Simulation summary

* trigonal BS (boron monosulfide) (P-3m1, no. 164): GW (G₀W₀@HSE06) computed E<sub>gap</sub> 3.73 eV [expt.: BS (rhombohedral layered r-BS, R-3m): band gap = 3.1 eV (powder, 300 K, UV-visible absorption spectroscopy)]